DFT results

| Compound | Symmetry | System | Theory | Remark | Result | lab value |
|---|---|---|---|---|---|---|
| ScO2 | #12 | - | r2SCAN with the gap of HSE06, with independent particles | - | film's extinction coefficient k at 193 nm 0.30; film's refractive index n at 193 nm 2.68 | - |
| MgHfCoNi | #216 | - | r²SCAN | - | nearest neighbours (Hf–Co) 2.67 Å; nearest neighbours (Mg–Co) 2.67 Å; nearest neighbours (Mg–Ni) 2.67 Å | - |
| Li2AgP2O7 | #15 | - | r²SCAN | - | largest spin moment within a sphere 0.49 μB; mean spin splitting in the top 1 eV of filled states 0.013 eV; mean spin splitting in the bottom 1 eV of empty states 0.012 eV; best other order less best altermagnet -0.2 meV per magnetic atom | - |
| Mo5Si3 on Si(111), with segregated Sr | - | - | r²SCAN | - | interface energy 0.94 J/m² | - |
| film of Ar(100) on AgCuS(010) | - | - | r2SCAN+rVV10 | - | work of separation 0.17 J/m²; shortest distance across 3.41 Å; interface dipole -0.30 eV | - |
| SrHfWO6 | #163 | calculated at 600 K | r²SCAN | - | lattice thermal conductivity within one 100 nm grain (a) 2.0 W/(m K); lattice thermal conductivity within one 100 nm grain (b) 2.0 W/(m K); lattice thermal conductivity within one 100 nm grain (c) 1.2 W/(m K) | - |
| Na2Ni3F8 | #12 | - | HSE06 | - | calculated band gap 6.16 eV | - |
| C40 TaSi2 | #180 | Ca as a dilute alloying solute | r²SCAN | it replaces Ta | heat of solution at saturation 2.97 eV; change of volume 9.9 Å³ per solute atom; strongest binding with a neighbouring vacancy 0.50 eV | - |
| Ba3Pd2PaO9 | #164 | - | r²SCAN | - | states at Fermi level with spin-orbit coupling 0.15 per eV per atom | - |
| Cu16Zn7Sn8VS32 | #1 | - | r²SCAN | - | calculated band gap 0.00 eV | - |
| Sr2RhIrSi2 | P-4m2 | - | r2SCAN+rVV10 | - | interband ε2 (3 eV) 6.0; interband ε2 (5 eV) 4.1 | - |
| BaRuOF4 | Pbcm | - | r²SCAN | - | elastic constant (C11) 54.5 GPa; elastic constant (C12) 43.5 GPa; elastic constant (C13) 46.1 GPa; elastic constant (C22) 133 GPa; elastic constant (C23) 55.3 GPa; elastic constant (C33) 148 GPa | - |
| WTa5Ti2 | #115 | - | r²SCAN | - | volume 17.7 Å³ per atom | - |
| diamond-cubic C | - | vanadium diffusing interstitially, 1+ charge state | r²SCAN | - | migration barrier (in all three dimensions) 3.09 eV | - |
| SrBiSb | #11 | - | r2SCAN+rVV10 | metallic, and in good metals electrons carry most of the heat | bulk over shear modulus 1.88; longitudinal sound speed 2.91 km/s; transverse sound speed 1.62 km/s; mean sound speed 1.81 km/s; Debye temperature 168 K; minimum lattice thermal conductivity 0.33 W/(m K) | - |
| ScZr3Zn8 | #160 | - | r²SCAN | - | states at the Fermi level 0.35 per eV per atom | - |
| RbCoInCl6 | #5 | - | HSE06 | - | calculated least direct gap 4.47 eV | - |
| Zn4MnOS4 | #8 | - | r²SCAN | - | mean Bader charge (Zn) 1.04 e; mean Bader charge (Mn) 1.21 e; mean Bader charge (O) -1.26 e; mean Bader charge (S) -1.03 e | - |
| Sc4SeS5 | C2/m | Se vacancy, in the growth that favours it most | r2SCAN with HSE06 band edges | further charges may be stable | formation energy with Fermi level at valence band top (charge +2) 0.14 eV; formation energy with Fermi level at valence band top (charge +1) 1.06 eV; formation energy with Fermi level at valence band top (charge 0) 2.03 eV | - |
| BaCl2·2H2O | #14 | p-type transport | HSE06 with spin–orbit coupling | The holes are so heavy that they may hop rather than move in bands, which the calculation assumes | Seebeck coefficient at 900 K (doping 1e+18 per cm³) 824 μV/K; Seebeck coefficient at 900 K (doping 1e+19 per cm³) 626 μV/K; Seebeck coefficient at 900 K (doping 1e+20 per cm³) 428 μV/K; Seebeck coefficient at 900 K (doping 1e+21 per cm³) 233 μV/K | - |
| film of Ba2PCl(10-14) on Sc2Si2O7(010) | - | - | r2SCAN+rVV10 | - | work of separation 1.24 J/m²; shortest distance across 2.51 Å; interface dipole 0.118 eV | - |
| ScSn3 | #63 | - | r²SCAN | - | bulk modulus 65 GPa | - |
| TaPt2Ni | Pmmn | (100) surface, 6.6 Å film | HSE06 | - | calculated band gap 0.00 eV | - |
| PtP2 | #166 | (10-17) face | r2SCAN+D4 | - | surface energy 1.37 J/m² | - |
| Sr2ScTiO6 | #12 | - | r²SCAN | - | states at the Fermi level 0.37 per eV per atom | - |
| Mg3MoP4 | #31 | +1% axial strain in the [100] direction | HSE06 | - | lattice constant a 8.217 Å; lattice constant b 7.044 Å; lattice constant c 6.533 Å; density 2.571 g/cm³; mean distance to the nearest neighbour 2.373 Å; shortest distance from Mg to its first shell of neighbours 2.537 Å | - |
| Cs2PuI2Cl2 | #139 | - | HSE06 | - | calculated least direct gap 1.18 eV | - |
| CsRb3Hg2Pb2 | Pm | - | r²SCAN | - | electrons per atom (filled shells, Pb 6s) 1.8; band centre from the valence band top (filled shells, Pb 6s) -8.00 eV; electrons per atom (filled shells, Pb 6p) 3.7; band centre from the valence band top (filled shells, Pb 6p) -1.03 eV | - |
| Pd9In2Bi | #123 | - | r²SCAN | - | field gradient Vzz (Bi) 4.34 ×10²¹ V/m²; field gradient's asymmetry (Bi) 0.00; quadrupole coupling size (Bi) 44.3 MHz; highest NQR line (Bi) 7.38 MHz | - |
| AgNiF5 | #15 | - | r2SCAN+U | - | calculated band gap 0.76 eV | - |
| BaSn | #166 | - | PBEsol | - | volume 38.9 Å³ per atom | BaSn (Cmcm): volume = 38.53 Å³/atom (diffraction) |
| TaCoGe | Pnma | - | r2SCAN with spin–orbit coupling | The undoped crystal's own electrons and holes change the coefficient by 10 μV/K or more up to 10²¹ per cm³ at 300 K, up to 10²¹ at 600 K and up to 10²¹ at 900 K, and the second set's often at heavier doping and lower temperature too. Those values, of which some even have their sign reversed, hang on the overlap, and on giving electrons and holes the same relaxation time. HSE06 gives these bands no gap | undoped Seebeck coefficient (a, 300 K) 37 μV/K; undoped Seebeck coefficient (a, 600 K) 18 μV/K; undoped Seebeck coefficient (a, 900 K) -2 μV/K; undoped Seebeck coefficient (b, 300 K) -5 μV/K; undoped Seebeck coefficient (b, 600 K) -19 μV/K; undoped Seebeck coefficient (b, 900 K) -18 μV/K | - |